Computed values

## α-eucryptite (LiAlSiO4) in R3
r2SCAN shifted to the HSE06 gap results
refractive index at long wavelengths: 1.55
electronic permittivity: 2.41
refractive index at 589 nm: 1.56
birefringence at long wavelengths: 0.006
birefringence at 589 nm: 0.006
Abbe number: 81
experiment: refractive index 1.572 (for visible light polarised in the basal plane); LiAlSiO4 (eucryptite): size of the birefringence 0.014 (at 589 nm)

## triclinic Nd2As4O9 in #2
r2SCAN shifted to the HSE06 gap results
refractive index at long wavelengths: 1.93
electronic permittivity: 3.74
refractive index at 589 nm: 1.98
birefringence at long wavelengths: 0.062
birefringence at 589 nm: 0.068
Abbe number: 31

## Ge3TeSe2 in Cmc21
r2SCAN+rVV10 shifted to the HSE06 gap results
refractive index at long wavelengths: 3.31
electronic permittivity: 11.0
refractive index at 589 nm: 5.31
birefringence at long wavelengths: 1.260
birefringence at 589 nm: 4.746
onset of direct absorption at 1 per μm: 1.79 eV

## rhombohedral TmHo3Li4S8 in #166
r2SCAN shifted to the HSE06 gap results
refractive index at long wavelengths: 2.32
electronic permittivity: 5.40
refractive index at 589 nm: 2.44
birefringence at long wavelengths: 0.096
birefringence at 589 nm: 0.118
Abbe number: 15

## NaLaSn2Se4 in P2/m
r2SCAN+rVV10 shifted to the HSE06 gap results
refractive index at long wavelengths: 3.13
electronic permittivity: 9.79
refractive index at 589 nm: 3.77
birefringence at long wavelengths: 0.151
birefringence at 589 nm: 0.244
onset of direct absorption at 1 per μm: 1.97 eV

## scheelite-type Mo2YLiO8 in #82
r2SCAN shifted to the HSE06 gap results
refractive index at long wavelengths: 2.13
electronic permittivity: 4.52
refractive index at 589 nm: 2.19
birefringence at long wavelengths: 0.075
birefringence at 589 nm: 0.081
Abbe number: 27

## cubic SnNiGdLi in #216
r2SCAN shifted to the HSE06 gap results
refractive index at long wavelengths: 4.56
electronic permittivity: 20.7
refractive index at 589 nm: 3.69
onset of direct absorption at 1 per μm: 1.16 eV
calculated onset above band gap: 0.59 eV
onset of direct absorption at 10 per μm: 1.21 eV

## tetragonal Ga2SrTe4 in #97
r2SCAN+rVV10 shifted to the HSE06 gap results
refractive index at long wavelengths: 2.88
electronic permittivity: 8.28
refractive index at 589 nm: 3.40
birefringence at long wavelengths: 0.330
birefringence at 589 nm: 0.426
onset of direct absorption at 1 per μm: 2.22 eV

## C14H21NO3 in P21
r2SCAN+rVV10 shifted to the HSE06 gap results
refractive index at long wavelengths: 1.70
electronic permittivity: 2.88
refractive index at 589 nm: 1.73
birefringence at long wavelengths: 0.232
birefringence at 589 nm: 0.265
Abbe number: 28

## Cu6SnWSe8 in F-43m
r2SCAN shifted to the HSE06 gap results
refractive index at long wavelengths: 2.96
electronic permittivity: 8.78
refractive index at 589 nm: 3.38
onset of direct absorption at 1 per μm: 1.07 eV
calculated onset above band gap: 0.01 eV
onset of direct absorption at 10 per μm: 2.05 eV

## K2CoBr4 in P21/m
r2SCAN+U+rVV10 shifted to the HSE06 gap results
refractive index at long wavelengths: 1.71
electronic permittivity: 2.92
refractive index at 589 nm: 1.74
birefringence at long wavelengths: 0.008
birefringence at 589 nm: 0.007
Abbe number: 31

## C15H11Cl2N3O2S in P-1
r2SCAN+rVV10 shifted to the HSE06 gap results
refractive index at long wavelengths: 1.82
electronic permittivity: 3.32
refractive index at 589 nm: 1.89
birefringence at long wavelengths: 0.339
birefringence at 589 nm: 0.393
Abbe number: 17

## orthorhombic CaCuO5As in #19
r2SCAN shifted to the HSE06 gap results
refractive index at long wavelengths: 2.14
electronic permittivity: 4.58
refractive index at 589 nm: 2.37
birefringence at long wavelengths: 0.335
birefringence at 589 nm: 0.431
onset of direct absorption at 1 per μm: 2.57 eV

## monoclinic C20H22O4 in #5
r2SCAN+rVV10 shifted to the HSE06 gap results
refractive index at long wavelengths: 1.76
electronic permittivity: 3.09
refractive index at 589 nm: 1.83
birefringence at long wavelengths: 0.318
birefringence at 589 nm: 0.384
Abbe number: 13

## Ti2TaO6 in C2/m
r2SCAN+U shifted to the HSE06 gap results
refractive index at long wavelengths: 2.67
electronic permittivity: 7.13
birefringence at long wavelengths: 0.665
birefringence at 589 nm: 0.847
onset of direct absorption at 1 per μm: 1.47 eV

## orthorhombic MoMgTeO6 in #18
r2SCAN+rVV10 shifted to the HSE06 gap results
refractive index at long wavelengths: 2.12
electronic permittivity: 4.49
refractive index at 589 nm: 2.19
birefringence at long wavelengths: 0.214
birefringence at 589 nm: 0.249
Abbe number: 22